DFT results

cubic NiCdRbCsF6 (space group F-43m, No. 216), ferromagnetic configuration | LDA (remark: doubtful: it includes the strain energy of another functional's geometry) | ΔEf: -2.42 eV/atom
orthorhombic Zn6Te5O (space group I222, No. 23) | PBEsol | ΔEf: -0.35 eV/atom
tetragonal Cu3NiHf2 (space group P4mm, No. 99) | r2SCAN | ΔEf: -0.24 eV/atom
rhombohedral Mn2CuIO6 (space group R3, No. 146) | HSE06 (remark: doubtful: it includes the strain energy of another functional's geometry) | ΔEf: -0.88 eV/atom
Ba2Zn (space group I4/mmm) | r2SCAN+rVV10 | ΔEf: -0.14 eV/atom
monoclinic Zn2Rb3KSe4 (space group Cm, No. 8) | r2SCAN | ΔEf: -1.23 eV/atom
orthorhombic AlPbCsTe3 (space group Cmcm, No. 63) | r2SCAN+rVV10 | ΔEf: -0.79 eV/atom
β-Ta2N, spin-paired calculation | r2SCAN | ΔEf: -1.03 eV/atom [lab value: Ta2N (P-31m): formation enthalpy -270.7 kJ/mol, or -0.9352 eV/atom (298.15 K, combustion bomb calorimetry)]
Ag(BF4)Cl (space group P4/nmm) | r2SCAN | ΔEf: -2.13 eV/atom
tetragonal Au12Cu3V (space group P4/mmm, No. 123) | r2SCAN | ΔEf: -0.02 eV/atom
monoclinic C4H10CuN2O4 (space group C2/m, No. 12) | r2SCAN+rVV10 | ΔEf: -0.59 eV/atom
VWBC (space group Pmm2), 2 + 2 superlattice | r2SCAN-L (remark: doubtful: it includes the strain energy of another functional's geometry) | ΔEf: -0.20 eV/atom
Cu3ScO6 (space group Cmmm) | r2SCAN | ΔEf: -1.38 eV/atom
Ce2GaAl4Si (space group Amm2) | SevenNet-l3i5 (machine-learned potential) (remark: doubtful: it relaxed to a cell whose proportions differ from the given one's by over 8%) | ΔEf: -0.49 eV/atom
HfZrTiNi2Pd2As4 (space group Pm) | r2SCAN | ΔEf: -0.81 eV/atom
tetragonal SnZnTi2 (space group I4/mmm, No. 139) | MACE-MPA-0 (machine-learned potential) | ΔEf: -0.30 eV/atom